Computed values

AuPd₂La₂ in #65
functional: r2SCAN meta-GGA
average Bader volume per La atom: 22.0 Å^3
average Bader volume per Pd atom: 22.6 Å^3
average Bader volume per Au atom: 30.4 Å^3

Nb₃Hf₂Te₄ in #8, [001]–[010] shear strain: +1.2%
functional: PET-OMAD-S (machine-learned potential)
E(ε) − E(0): 0.611 meV per atom
τ_shear: 0.723 GPa

Mn12Ge4N3 in P4/m
functional: r2SCAN meta-GGA
ΔHf: -0.3 eV per atom

FeMnLa₃S₇ in #173, (112̄0) slab, terminated by La over LaS₂
functional: r2SCAN meta-GGA
E_surf: 0.8 J/m²

Ag2As2O7 in C2/c
functional: r2SCAN meta-GGA
Pugh's ratio B/G: 2.57
longitudinal acoustic velocity: 3.89 km/s
transverse sound velocity: 1.97 km/s
mean acoustic wave velocity: 2.21 km/s
Debye temp.: 270 K
lower limit of lattice thermal conductivity: 0.73 W/m-K

Ca₅Mg₄As₆O₂₄ in #98, ion: Mn2+, site: Mg
functional: a hybrid's calculation of manganese's light (HSE06 ΔSCF on r2SCAN+U's structure, scaled to measurement)
Mn²⁺ emission energy: 1.82 eV

PdVSi in #62
functional: r2SCAN meta-GGA
worst-axis ρ0λ: 194 ×10⁻¹⁶ Ω m²

Ga2Al2PAs3 in R3m
functional: DFT (PBEsol)
lowest zone-center optical phonon frequency (negative if imaginary): 54.04 1/cm

BPS₄ in #16
functional: HSE06 hybrid DFT
calculated smallest valence-to-conduction band separation at the same k-point: 3.56 eV
calculated band gap in the presence of spin-orbit coupling: 3.41 eV
experimental value: BPS4 (alloy, Ibam): band gap = 3.3 eV (UV-vis-NIR spectroscopy)

BeTiSi in #194
functional: r2SCAN meta-GGA
atomic volume: 13 Å^3/atom

V₅Tl₂O₁₃ in #107
functional: r2SCAN+U
mn* parallel to the (001) plane: 2.3 m0

Ag4SiGeS6 in P1
functional: DFT (PBEsol)
mh* (harmonic average over directions): 0.472 m0

C₄H₈N₂O₄ in #12
functional: rVV10
calculated band-gap energy: 2.7 eV

C₁₃H₁₅ClN₂O₆ in #4
functional: r2SCAN+rVV10 shifted to the HSE06 gap
n∞: 1.74
optical dielectric constant: 3.02
refractive index n (λ = 589 nm): 1.80
static electronic birefringence: 0.146
optical birefringence at 589 nm: 0.179
νd: 11

C₈H₉CoNO₆ in #2, (0 1 0) slab, terminated by N over H
functional: r2SCAN+rVV10
atom-projected moment m of the Co atoms closest to the surface: 2.51 μB

Ca₂P₂S₆ in #12
functional: r2SCAN+rVV10
Vzz at the Ca nucleus: -0.25 ×10²¹ V/m²
quadrupole asymmetry parameter for calcium: 0.90
abs(CQ) for Ca: 0.243 MHz
highest Ca NQR frequency: 0.048 MHz
Vzz at the P nucleus: -0.48 ×10²¹ V/m²
quadrupole asymmetry parameter for phosphorus: 0.03